orthorhombic Ge₂La₃Ni (Pnma) by DFT (r2SCAN) → saturation magnetization 0.067 T, P(E_F) 51 %
monoclinic Si₄TaV (P2) by DFT (r2SCAN) → calculated band gap including spin-orbit coupling 0.00 eV
Al₂FeO₄ spinel by PBE+D3 (remark: D3 may have made this false) → volume per atom 9.7 Å³ per atom; vs measured: volume 9.69 Å³/atom (diffraction)
trigonal ReS₂Te₂Ti (P3m1) by r2SCAN+D3(BJ) → volume per atom 22.3 Å³ per atom